Calculated properties

Ba2MnP2O8 (space group C2/m) by HISS => average volume per atom 16.4 A^3/atom [measured: Ba2MnP2O8 (P21/c): volume 14.89 Å³/atom (diffraction)]
TiIrSi (space group Pnma) by r²SCAN => unscreened Drude plasma energy 2.49 eV, smallest eigenvalue of the unscreened plasma frequency tensor 2.18 eV, αs (opaque sample) 48 %, daylight transmission at 10 nm thickness 22 %, average imaginary part of the interband relative permittivity (800–2500 nm) 23
orthorhombic Al4Ni2YLa (space group No. 38) by r²SCAN (remark: metallic, and in good metals electrons carry most of the heat) => K/μ 1.68, longitudinal sound velocity 5.60 km s⁻¹, S-wave velocity VS 3.23 km s⁻¹, Debye-averaged speed of sound 3.58 km s⁻¹, characteristic Debye temperature Θ 401 K, lower limit of lattice thermal conductivity 0.95 W m-1 K-1
monoclinic BiAs3Se6 (space group No. 11) by r²SCAN+rVV10 => dE_g/dP 22.6 meV/GPa, theoretical ∂Eg/∂(ln V) -0.59 eV, theoretical V(∂Eg^dir/∂V) 0.16 eV, bulk modulus 26.2 GPa
tetragonal Ni9Hf2As (space group No. 123) by r²SCAN => avg. Bader charge (Hf) 1.60 e, avg. Bader charge (Ni) -0.33 e, avg. Bader charge (As) -0.23 e
triclinic LiSi3BO8 (space group No. 1), gap: HSE06, wavelength: 589, thickness: 500 by r²SCAN with independent particles and HSE06's gap, where absorption reaches 1 per μm (remark: 0.96 eV above the gap) => optical absorption edge taken at α = 1 μm⁻¹ 8.70 eV
Th3P4-type La3Te4, Se substituting for Te (SeTe), on 1 of 16 sublattice sites by AM05 => density of electronic states g(E) within roughly 0.4 eV on either side of the Fermi level 0.771 states/eV per atom
Ta2Ni on InGaP2(110) by r²SCAN with HSE06 band edges (remark: this method failed its lab check) => Schottky barrier to the conduction band 0.83 eV, Schottky barrier to the valence band 0.90 eV
monoclinic La4SbAs2P (space group No. 10) by r²SCAN+rVV10 => density of states at the Fermi energy 0.033 per eV per atom
triclinic TcReS4 (space group No. 2) by r²SCAN+rVV10 => principal component of the electric field gradient at the rhenium site 6.61 ×10²¹ V/m², η of the EFG at Re 0.62, magnitude of the Re quadrupole coupling constant 310 MHz, highest Re NQR frequency 87.4 MHz, principal component of the electric field gradient at the technetium site 2.97 ×10²¹ V/m², η of the EFG at Tc 0.54
KO3 (space group I4/mcm) by r²SCAN => E_hull 45 meV/atom, energy of cohesion 3.01 eV per atom, theoretical density 2.21 g/cm3
V6IrAs (space group Pm-3) by r²SCAN => principal component of the electric field gradient at the vanadium site 4.35 ×10²¹ V/m², η of the EFG at V 0.46, magnitude of the V quadrupole coupling constant 5.47 MHz, highest V NQR frequency 1.15 MHz, principal component of the electric field gradient at the iridium site 0.00 ×10²¹ V/m², principal component of the electric field gradient at the arsenic site 0.00 ×10²¹ V/m²
orthorhombic PdEuSb (space group No. 62) by r²SCAN => magnitude of ms(Eu) with SOC 6.72 μB
monoclinic ZrTl2S3 (space group No. 11) by r²SCAN+rVV10 and r²SCAN => frequency ω of the strongest infrared-active mode 153 cm⁻¹, infrared intensity IIR of the strongest IR-active phonon 1372 km/mol, total infrared absorption intensity 3706 km/mol, wavenumber of the highest-lying longitudinal polar phonon 345 cm⁻¹
cubic PtZnBa2O6 (space group No. 225) by r²SCAN => unscreened Drude plasma energy 1.20 eV, lowest bulk plasmon energy 0.62 eV, width Δ(ħω) of the transparency band above the plasmon 0.00 eV, αs (opaque sample) 78 %, daylight transmission at 10 nm thickness 83 %, average imaginary part of the interband relative permittivity (800–2500 nm) 4.5
monoclinic Ga3LaCaS7 (space group No. 4) by r²SCAN => heat capacity per unit mass at constant volume and 298 K 0.441 kJ/(kg K)